YbHgPb intermetallic [P6₃/mmc] by r²SCAN → ε2^inter(0.5 eV) 85, ε2^inter(0.75 eV) 54, ε2^inter(1 eV) 35, ε2^inter(1.25 eV) 28, ε2^inter(1.5 eV) 28, ε2^inter(2 eV) 17
BaSb2O6 [Cmcm] by r²SCAN → mean atomic volume 13.4 Å^3/atom [measured: BaSb2O6 (P-31m): volume = 15.59 Å³/atom (294 K, diffraction)]
CrAsTe [P2₁3] by r²SCAN → mean atomic volume 21.7 Å^3/atom
film of ZnSiAs₂ (100) on BeTe (100), lattice match 2 by r2SCAN+rVV10 with dielectric-dependent hybrid r2SCAN band edges (remark: not checked against measurements) → valence band discontinuity ΔEv (positive if higher in the film) -0.04 eV, conduction band discontinuity ΔEc (positive if higher in the film) -0.99 eV
amorphous Zr₀.₄₈Al₀.₃₁Hf₀.₂₁O₁.₈₄₅ by r2SCAN+rVV10 (remark: a learned potential made the glass) → harmonic vibrational heat capacity per unit mass at 100 K 0.159 J/(g K), harmonic vibrational heat capacity per unit mass at 150 K 0.254 J/(g K), harmonic vibrational heat capacity per unit mass at 200 K 0.331 J/(g K), harmonic vibrational heat capacity per unit mass at 250 K 0.390 J/(g K), harmonic vibrational heat capacity per unit mass at 300 K 0.433 J/(g K), harmonic vibrational heat capacity per unit mass at 400 K 0.491 J/(g K)
2H-WS2 [P63/mmc] by r²SCAN → ⟨ε∞⟩ 10.70, orientationally averaged static dielectric constant ε(0) 10.7, average polar optical phonon (POP) energy 47 meV, average phonon energy 35 meV [measured: WS2 (3R, R3m): electronic permittivity = 6.8 (along c, from reflectance at 0.83 um, at liquid-nitrogen temperature)]
HgCd₃Sb₃As₂P₃ [P2₁] by r2SCAN's bands fitted to HSE06's (with spin-orbit coupling) → electronic band gap used (HSE06 hybrid functional, spin-orbit effects included) 1.30 eV
Ca₂LaSnN (calcium lanthanum tin nitride) [P4/mmm] by r²SCAN → Ca–N nearest-neighbor distance 2.46 angstrom, La–N nearest-neighbor distance 2.53 angstrom, La–Sn nearest-neighbor distance 3.48 angstrom
La₃InB (lanthanum indium boride) [Pm3̄m], (111) facet, outermost layer half a plane of B, subsurface La₃In by r²SCAN → E_vac − EF 3.32 eV
orthorhombic dicalcium stannide, Ca-site Fe, 4c (0.16, 0.25, 0.57) by r2SCAN with HSE06 band edges → zero-phonon line (ZPL) for hole capture at q = -1 0.21 eV, Franck–Condon relaxation energy on hole trapping by the -1 charge state 0.07 eV
Zn₂PI [I4̄2d] by r2SCAN+rVV10 shifted to the HSE06 gap → n∞ 2.52, clamped-ion dielectric permittivity ε(∞) 6.38, refractive index at 589 nm 2.70, Δn (long-wavelength limit) 0.021, Δn at 589 nm 0.028, constringence 11
TlRhF5 [C2/c] by r²SCAN → energy above the ground-state hull 95 meV/atom, cohesive energy Ec 3.52 eV/atom, density 5.56 g/cm3, spin-orbit-corrected formation energy per atom -1.793 eV/atom
In₄As₃P(100) slab [Pmm2], outermost layer In₂AsP, subsurface In₂As₂, from the bulk band edges by HSE → conduction band minimum below the vacuum level 4.64 eV
CaAgP (calcium silver phosphide) [P6̄2m], Ca-site La by r2SCAN with HSE06 band edges → donor level (+1/0) above Ev 0.15 eV, donor level (+1/0) below Ec 0.01 eV
HgIn₄As₄Se [R3m], Hg vacancy by r2SCAN+rVV10 with HSE06 band edges → acceptor level (0/-1) above Ev 0.03 eV, acceptor level (0/-1) below Ec 0.27 eV, double acceptor level (-1/-2) above Ev 0.12 eV, double acceptor level (-1/-2) below Ec 0.18 eV
Sr₂OsH₆ (strontium osmium hydride) [Fm3̄m], osmium-189 Mössbauer spectra by r²SCAN → Os isomer shift relative to a ¹⁸⁹Ir source 0.33 mm/s, Os quadrupole coupling constant 0.00 mm/s